{"formula": "C16H10HgN4S4", "sg": "C2", "xc": "HSE06 hybrid DFT", "computed lowest direct bandgap [eV]": 3.44, "computed SOC-corrected band gap [eV]": 3.44, "computed min. direct gap (incl. SOC) [eV]": 3.44}
{"formula": "CaCeAc2P4", "sg": "P2/m", "xc": "HSE06 hybrid DFT", "computed lowest direct bandgap [eV]": 0.41, "computed SOC-corrected band gap [eV]": 0.34, "computed min. direct gap (incl. SOC) [eV]": 0.34}
{"formula": "InAl2As3", "sg": "P-4m2", "xc": "r2SCANh", "computed lowest direct bandgap [eV]": 1.89, "theoretical density [g cm⁻³]": 4.45}
{"formula": "NbNF2", "sg": "Pnma", "xc": "r2SCAN+rVV10", "computed lowest direct bandgap [eV]": 1.86}
{"formula": "C10H2N4O8Pb3", "sg": "C2/c", "xc": "HSE06 hybrid DFT", "computed lowest direct bandgap [eV]": 4.33, "computed SOC-corrected band gap [eV]": 4.09, "computed min. direct gap (incl. SOC) [eV]": 4.23}
{"formula": "KNa2Ag2Br5", "sg": "C2/m", "xc": "HSE06 hybrid DFT", "computed lowest direct bandgap [eV]": 3.69, "computed SOC-corrected band gap [eV]": 3.58}
{"formula": "SrPdF4", "sg": "I4/mcm", "xc": "GW (G0W0 from r2SCAN)", "computed lowest direct bandgap [eV]": 5.20, "quasiparticle renormalization factor Z at the VBM": 0.78, "quasiparticle weight at the conduction band minimum": 0.78, "computed SOC-corrected band gap [eV]": 5.16, "computed min. direct gap (incl. SOC) [eV]": 5.16}
{"formula": "HgWO3F2", "sg": "P2_1/m", "xc": "HSE06 hybrid DFT", "computed lowest direct bandgap [eV]": 5.10, "computed SOC-corrected band gap [eV]": 4.69, "computed min. direct gap (incl. SOC) [eV]": 4.96}
{"formula": "RbAlP2O7", "sg": "P-1", "xc": "HSE06 hybrid DFT", "computed lowest direct bandgap [eV]": 7.35, "computed SOC-corrected band gap [eV]": 7.24}
{"formula": "RbHgCl2F", "sg": "P2_1/m", "xc": "HSE06 hybrid DFT", "computed lowest direct bandgap [eV]": 3.79, "computed SOC-corrected band gap [eV]": 3.78, "computed min. direct gap (incl. SOC) [eV]": 3.79}
{"formula": "NaLi3Np2S6", "sg": "C2/m", "xc": "HSE06 hybrid DFT", "computed lowest direct bandgap [eV]": 2.10}
{"formula": "Rb3CeTb2S6", "sg": "C2/m", "xc": "HSE06 hybrid DFT", "remark": "4f levels left out", "computed lowest direct bandgap [eV]": 2.92}
{"formula": "Ba2Pb2Ti3O10", "sg": "Fmm2", "xc": "HSE06 hybrid DFT", "computed lowest direct bandgap [eV]": 3.83, "computed SOC-corrected band gap [eV]": 3.58}
{"formula": "Li2ScO2F", "sg": "Pmmn", "xc": "HSE06 hybrid DFT", "computed lowest direct bandgap [eV]": 6.19, "computed SOC-corrected band gap [eV]": 6.18}
{"formula": "lanthanum selenite", "sg": "Pnma", "xc": "HSE06 hybrid DFT", "computed lowest direct bandgap [eV]": 5.11, "computed SOC-corrected band gap [eV]": 5.05}
{"formula": "orthorhombic cadmium stannate", "case": "geometry optimized with r2SCAN", "xc": "an optimally tuned hybrid with spin-orbit coupling", "computed lowest direct bandgap [eV]": 2.41}
{"formula": "C19H16N2O2S", "sg": "P-1", "xc": "HSE06 hybrid DFT", "computed lowest direct bandgap [eV]": 2.87, "computed SOC-corrected band gap [eV]": 2.86}
{"formula": "Sr3Ag2As3", "sg": "Immm", "xc": "r2SCAN meta-GGA", "computed lowest direct bandgap [eV]": 0.31}
{"formula": "Tl4USe4", "sg": "C2/m", "xc": "HSE06 hybrid DFT", "computed lowest direct bandgap [eV]": 2.06}
{"formula": "fluorite-type strontium chloride", "sg": "Fm-3m", "xc": "B3LYP", "computed lowest direct bandgap [eV]": 7.08, "experiment": "band gap 7.5 eV (Cl K and L2)"}
{"formula": "samarium aluminate", "sg": "Pnma", "xc": "PBE+D3", "remark": "4f levels left out", "computed lowest direct bandgap [eV]": 4.77}
{"formula": "ZnGeTe2", "sg": "P3m1", "xc": "HSE06 hybrid DFT", "computed lowest direct bandgap [eV]": 1.92}
{"formula": "MnV4S8", "sg": "P6_3/mmc", "xc": "HSE06 hybrid DFT", "computed lowest direct bandgap [eV]": 0.88}
{"formula": "ordered Mg0.75Hg0.25S", "sg": "Pmn2_1", "xc": "HSE06 hybrid DFT", "computed lowest direct bandgap [eV]": 3.22, "computed SOC-corrected band gap [eV]": 3.21, "computed min. direct gap (incl. SOC) [eV]": 3.21}
{"formula": "Tl2HgUBr6", "sg": "P1", "xc": "HSE06 hybrid DFT", "computed lowest direct bandgap [eV]": 2.80}
{"formula": "Hg4MnTe5", "sg": "I-4", "xc": "HSE06 hybrid DFT", "computed lowest direct bandgap [eV]": 0.69}
{"formula": "C17H13ClCuN2O6", "sg": "P-1", "xc": "r2SCAN+rVV10", "computed lowest direct bandgap [eV]": 1.90}
{"formula": "La3Sb2N", "sg": "Pnma", "xc": "HSE06 hybrid DFT", "computed lowest direct bandgap [eV]": 0.18, "computed SOC-corrected band gap [eV]": 0.12}
{"formula": "CsSH", "sg": "I4/m", "xc": "HSE06 hybrid DFT", "computed lowest direct bandgap [eV]": 4.56, "computed SOC-corrected band gap [eV]": 4.56}
{"formula": "Dy2GeBr2", "sg": "P-3m1", "xc": "HSE06 hybrid DFT", "remark": "4f levels left out", "computed lowest direct bandgap [eV]": 0.87}
{"formula": "ZnSiO2", "sg": "Ima2", "xc": "r2SCAN meta-GGA", "computed lowest direct bandgap [eV]": 4.14}
{"formula": "La2CdB10O19", "sg": "C2", "xc": "HSE06 hybrid DFT", "computed lowest direct bandgap [eV]": 6.66, "computed SOC-corrected band gap [eV]": 6.64}